{"compound": "K2LaUTe4", "space_group": "P2/m", "method": "r²SCAN+rVV10", "volume [A^3/atom]": 37.8}
{"compound": "HfTiNbGe", "space_group": "P4mm", "method": "r²SCAN+SOC", "volume [A^3/atom]": 17.7}
{"compound": "CrNi2AuN", "space_group": "P4/mmm", "method": "PET-OMat-S (machine-learned potential)", "remark": "not the ground state", "volume [A^3/atom]": 11.7}
{"compound": "pyrope (Mg₃Al₂Si₃O₁₂)", "method": "revPBE", "volume [A^3/atom]": 9.9, "measured": "volume 9.40 Å³/atom (298 K, diffraction)"}
{"compound": "SrIr₂Ge₂", "space_group": "I4/mmm", "method": "r²SCAN+rVV10", "volume [A^3/atom]": 18.8}
{"compound": "ZrRhPdZn", "space_group": "F4̄3m", "method": "r2SCAN meta-GGA", "volume [A^3/atom]": 15.8}
{"compound": "Rb3Pu2HfTe6", "space_group": "C2/m", "method": "r²SCAN+rVV10", "volume [A^3/atom]": 36.8}
{"compound": "Au₃Pd", "space_group": "Fmmm", "method": "PET-OMat-S (machine-learned potential)", "volume [A^3/atom]": 17.2}